compound	symmetry	case	method	elastic Debye temperature [K]	measured
TiIrNiAl	P4mm	-	DFT (PBEsol)	389.0	-
NbHfCN	P4/mmm	-	DFT (PBEsol)	614.7	-
SrGaGeH	P3m1	-	DFT (PBEsol)	356.0	-
GaAl2P3	I-4m2	-	DFT (PBEsol)	489.4	-
LiPN2	I-42d	-	DFT (PBEsol)	906.9	-
SrMgO2	P4/mmm	-	DFT (PBEsol)	567.0	-
ScInN2	R-3m	-	r2SCAN meta-GGA	610.7	-
AlB2-type yttrium diboride	-	-	DFT (PBEsol)	801.6	-
wurtzite indium phosphide	P63mc	-	DFT (PBEsol)	292.7	InP (zincblende, F-43m): Debye temperature = 321 K (300 K)
MgInAlO4	R3m	-	DFT (PBEsol)	555.0	-
HfTa2TiO8	Cmm2	-	SevenNet-l3i5 (machine-learned potential)	447.2	-
SnSi3	P3m1	-1.6% biaxial strain in the (0001) plane	DFT (PBEsol)	384.4	-
Mg4Ag4SbAs3	P-43m	-	DFT (PBEsol)	201.3	-
Hf2CP	P-3m1	-	r2SCAN meta-GGA	377.1	-
NiAs-type scandium monotelluride	P63/mmc	-	DFT (PBEsol)	293.6	-
ZrTi3Ni4Sn4	P-43m	-	DFT (PBE)	391.2	-
rhombohedral germanium telluride	-	biaxially strained by -3% in the (0001) plane	DFT (PBEsol)	253.7	unstrained GeTe (trigonal, distorted NaCl, R3m): Debye temperature = 205 K (calorimetric, three-dimensional Debye fit, 50 K to room temperature)
TiRu2Ta	P4/mmm	-	DFT (PBEsol)	352.7	-
CsSnP	P4/nmm	-	DFT (PBEsol)	133.2	-
hcp yttrium	P63/mmc	-	r2SCAN meta-GGA	244.6	Debye temperature = 268 K (calorimetric, low-temperature specific heat)
beta1-PdZn	-	-	DFT (PBEsol)	329.2	-
Ca3PbS4	Pm-3m	-	DFT (PBEsol)	350.1	-
RuSe2	Pnnm	-	DFT (PBEsol)	419.9	-
NbMo3	P4/mmm	-	DFT (PBEsol)	442.7	-
In2AlPSb2	I-4m2	-	DFT (PBEsol)	247.4	-
BaMg2Sb2	P-3m1	-	DFT (PBEsol)	249.4	-
MgCdHgS3	P3m1	-	DFT (PBEsol)	214.6	-
TaWN	P3m1	-	r2SCAN meta-GGA	259.7	-
HfGeSi4N8	Pm	-	GFN1-xTB (tight binding)	433.8	-
ScInGaN3	P3m1	biaxially strained by +2.25% in the (0001) plane	DFT (PBEsol)	527.0	-
NiCuAl	P3m1	-	DFT (PBEsol)	428.6	-
LiBi	P4/mmm	-	DFT (PBEsol)	157.6	Debye temperature = 133 K (calorimetric, T^3 term of low-temperature heat capacity in 1 kOe)